First-principles data

Crystal & Symmetry & Case & Theory & Result & experiment \\
\hline
Zr2NiAs & Amm2 & - & r2SCAN meta-GGA & unscreened plasma energy of free electrons 3.20 eV; least unscreened plasma energy over polarisations 2.53 eV; lowest plasmon 17.77 eV; sunlight absorbed by an opaque piece 48 %; daylight through a 10 nm film 23 %; width of hyperbolic range 0.00 eV & - \\
GaCaSiH & P3m1 & - & r2SCAN meta-GGA & r2SCAN gap without the coupling 0.50 eV & - \\
NbK3O2S2 & Fmm2 & - & r2SCAN+rVV10 shifted to the HSE06 gap & refractive index at 589 nm (along a) 1.85; refractive index at 589 nm (along b) 2.02; refractive index at 589 nm (along c) 1.91 & - \\
(10-11)-oriented ZnYPO surface & R-3m & Zn-terminated, with P and O beneath, from the bulk band edges & HSE06 hybrid DFT & surface electron affinity 2.03 eV & - \\
Ni2Pt7 & P-31m & +0.8% equibiaxial strain in (11-20) & MEAM (force field) & lowest optical phonon at the zone centre (negative if imaginary) 71.93 cm⁻¹ & - \\
NiCo3 & Pm-3m & - & r2SCAN meta-GGA & interband ε2 (3 eV) 18; interband ε2 (5 eV) 4.0 & - \\
CoSn2 & Fm-3m & -1% biaxial strain in the (001) plane & r2SCAN+rVV10+SOC & volume 18.8 Å³ per atom & unstrained CoSn2 (I4/mcm): volume = 18.42 Å³/atom (diffraction) \\
CoNbZr & Fmmm & - & r2SCAN meta-GGA & unscreened plasma energy of free electrons 3.24 eV; least unscreened plasma energy over polarisations 2.93 eV; lowest plasmon 10.29 eV; plasmonic quality −ε1/ε2 at 633 nm 0.17; sunlight absorbed by an opaque piece 36 %; daylight through a 10 nm film 17 % & - \\
Zn3Mn2Ta6O20 & P1 & - & r2SCAN+U & volume 11.9 Å³ per atom & - \\
Pm-3m KTaO3 (100) grown on Amm2 BaTiO3 (100) & - & - & r2SCAN+rVV10 & work of separation 1.18 J/m²; shortest distance across 2.00 Å; interface dipole -2.61 eV & - \\
Be3ZnKF9 & P-6c2 & - & r2SCAN meta-GGA & strongest Raman line 426 cm-1; strongest Raman line percent of area 24; strongest Raman line efficiency 2.7 ×10⁻⁹ per cm per sr; total Raman efficiency 11 ×10⁻⁹ per cm per sr; mean electronic permittivity 1.86 & - \\
Ca2Sn (dicalcium stannide) & Pnma & B_{Sn} defect & r2SCAN with HSE06 band edges & transition level above valence band (0/-1) 0.12 eV; transition level below conduction band (0/-1) 0.27 eV & - \\